Simulation summary

Crystal	Symmetry	Case	Method	Remark	Result	experimental value
orthorhombic C1 W2	Pbcn	-	r2SCAN	-	average atomic volume at room temperature 12.53 A^3/atom; theoretical density at a temperature of 300 K 16.78 g/cm3; static-lattice bulk modulus 351 GPa; bulk modulus of elasticity at 0 K 346 GPa; bulk modulus of elasticity at room temperature 343 GPa; constant-pressure heat capacity at room temperature 60.9 J/(mol K)	C1 W2 (β): density 17.34 g/cm³ (X-ray density)
monoclinic AlNbO₄	-	-	first-order quasi-harmonic phonons in HSE06 (with r2SCAN's k-mesh correction)	-	coefficient of linear thermal expansion αL at room temperature, averaged over directions (HSE06 hybrid functional) 3.6 ppm/°C; average linear CTE (300–1000 K, HSE06) 5.0 ppm/°C; HSE06 Grüneisen parameter γ at room temperature 0.83; HSE06 thermal pressure coefficient at room temperature 2.04 MPa/K; B_Reuss at room temperature from HSE06 189.6 GPa; constant-pressure heat capacity Cp at room temperature (HSE06) 105.0 J/(mol K)	heat capacity 98.88 J/(mol K) (polycrystal, 273 K, DSC)
tetragonal Au1 Ir4 Ta5	P4/mmm	-	r2SCAN	-	ΔE_hull 34 meV per atom; cohesive energy 7.70 eV per atom; DOS at the Fermi level 0.72 per eV per atom; band-structure Sommerfeld coefficient γ_band 17.0 mJ/(mol K²); crystallographic density Dx 19.27 g/cm3; ΔEf with SOC -0.542 eV per atom	-
monoclinic Cs4 O17 Pa3 Si4	C2/m	-	r2SCAN	-	ΔE_hull 0.0 meV per atom; cohesive energy 6.36 eV per atom; DOS at the Fermi level 0.40 per eV per atom; band-structure Sommerfeld coefficient γ_band 26.3 mJ/(mol K²); crystallographic density Dx 5.26 g/cm3; ΔEf with SOC -3.197 eV per atom	-
Zr3ZnN	Pm-3m	-	r2SCAN	-	ΔE_hull 108 meV per atom; cohesive energy 5.57 eV per atom; DOS at the Fermi level 0.45 per eV per atom; band-structure Sommerfeld coefficient γ_band 5.25 mJ/(mol K²); crystallographic density Dx 6.72 g/cm3	-
hexagonal Cd1 O1	P6₃mc	-	r2SCAN	-	S_vib(50 K) 9.8 J/(mol K); S_vib(100 K) 22.6 J/(mol K); S_vib(200 K) 43.2 J/(mol K); S_vib(298 K) 59.0 J/(mol K); S_vib(600 K) 91.0 J/(mol K); S_vib(1000 K) 115.8 J/(mol K)	Cd1 O1 (fcc, Fm-3m): standard entropy 54.8 J/(mol K) (298 K)
hexagonal Al5 Mn1	P-62m	-	PBEsol+DMFT	-	γel 5.820 mJ/(mol K²)	-
cubic Hf2 Rh1 Ru1	Fm-3m	-	PBEsol	-	lowest optical-branch frequency at the BZ center (negative for an imaginary mode) 149.2 1/cm; mean linear thermal expansivity at room temperature 7.965 ppm/°C; Grüneisen γ(300 K) 1.995; Cp (300 K) 99.76 J/(mol K); entropy (298.15 K) 154.32 J/(mol K)	-
non-crystalline Si-Sr-Al-O (cation ratio Si:Sr:Al = 37:37:26)	-	-	r2SCAN+rVV10	a learned potential made the glass	vibrational entropy at 300 K 2.21 k_B per atom; zero-point energy 83.6 meV per atom	-
TiRuNiAl	P4mm	-	PBEsol	-	lowest optical-branch frequency at the BZ center (negative for an imaginary mode) 171.7 1/cm; mean linear thermal expansivity at room temperature 8.526 ppm/°C; in-plane (⊥ c) coefficient of linear thermal expansion at room temperature 6.567 ppm/°C; αc at room temperature 12.44 ppm/°C; Grüneisen γ(300 K) 1.765; Cp (300 K) 92.48 J/(mol K)	-
orthorhombic Co1 Fe1 Mn4 Ni2	Pmmm	1/1 SL	PBEsol+DMFT	-	γel 88.24 mJ/(mol K²)	-
orthorhombic Nb1 Ni2 Se1 Te1	Pnma	-	r2SCAN+rVV10	-	ΔE_hull 8 meV per atom; cohesive energy 4.87 eV per atom; DOS at the Fermi level 0.59 per eV per atom; band-structure Sommerfeld coefficient γ_band 6.95 mJ/(mol K²); crystallographic density Dx 7.48 g/cm3; ΔEf with SOC -0.510 eV per atom	-
Ti2MnIn	P4/mmm	at 8 GPa	PBEsol+DMFT	-	γel 5.088 mJ/(mol K²)	-
Pt2GaAl3	Pmc21	-	r2SCAN	-	ΔE_hull 124 meV per atom; cohesive energy 4.94 eV per atom; DOS at the Fermi level 0.31 per eV per atom; band-structure Sommerfeld coefficient γ_band 4.32 mJ/(mol K²); crystallographic density Dx 9.62 g/cm3; ΔEf with SOC -0.766 eV per atom	-
monoclinic Fe1 Rh2	Cm	-	r2SCAN	-	ΔE_hull 73 meV per atom; cohesive energy 5.27 eV per atom; DOS at the Fermi level 0.78 per eV per atom; band-structure Sommerfeld coefficient γ_band 5.55 mJ/(mol K²); crystallographic density Dx 10.85 g/cm3	-
zinc-blende GaAs	-	-	PBEsol, quasi-harmonic to first order, at constant pressure, with the electrons' part, if any	-	constant-pressure heat capacity at room temperature calculated with PBEsol 46.8 J/(mol K)	heat capacity 50.6 J/(mol K) (zincblende, 300 K)
monoclinic Bi1 Ca1 In2 Te4	P2/m	-	r2SCAN+rVV10	-	ΔE_hull 90 meV per atom; cohesive energy 3.18 eV per atom; DOS at the Fermi level 0.33 per eV per atom; band-structure Sommerfeld coefficient γ_band 6.16 mJ/(mol K²); crystallographic density Dx 6.43 g/cm3; ΔEf with SOC -0.652 eV per atom	-
hexagonal Ba3 Sr1	P-6m2	-	r2SCAN	-	ΔE_hull 0.0 meV per atom; cohesive energy 2.03 eV per atom; DOS at the Fermi level 0.51 per eV per atom; band-structure Sommerfeld coefficient γ_band 4.84 mJ/(mol K²); crystallographic density Dx 3.22 g/cm3	-
triclinic Cl8 Cs1 In2 Zr1	P-1	-	r2SCAN+rVV10	-	ΔE_hull 74 meV per atom; cohesive energy 3.67 eV per atom; DOS at the Fermi level 0.25 per eV per atom; band-structure Sommerfeld coefficient γ_band 7.1 mJ/(mol K²); crystallographic density Dx 3.33 g/cm3	-
non-crystalline Si-Mg-O (cation ratio Si:Mg = 65:35)	-	-	r2SCAN+rVV10	a learned potential made the glass	vibrational entropy at 300 K 1.77 k_B per atom; zero-point energy 95.8 meV per atom	-
MnP-type PdSi	-	at 3 gigapascals	PBEsol+DMFT	-	γel 1.104 mJ/(mol K²)	-
orthorhombic Co2 La1 Si4	Pnma	-	r2SCAN	-	ΔE_hull 36 meV per atom; cohesive energy 5.12 eV per atom; DOS at the Fermi level 0.31 per eV per atom; band-structure Sommerfeld coefficient γ_band 5.11 mJ/(mol K²); crystallographic density Dx 5.87 g/cm3	-
orthorhombic FeB₄	-	-	r2SCAN	-	mass-specific heat capacity at room temperature 0.761 J/(g K); electronic specific heat Cel 1.0 J/(mol K)	-
non-crystalline Hf₂₈.₉Al₅.₉O₆₁.₉N₃.₃	-	-	r2SCAN+rVV10	a learned potential made the glass	vibrational entropy at 300 K 2.32 k_B per atom; zero-point energy 71.0 meV per atom	-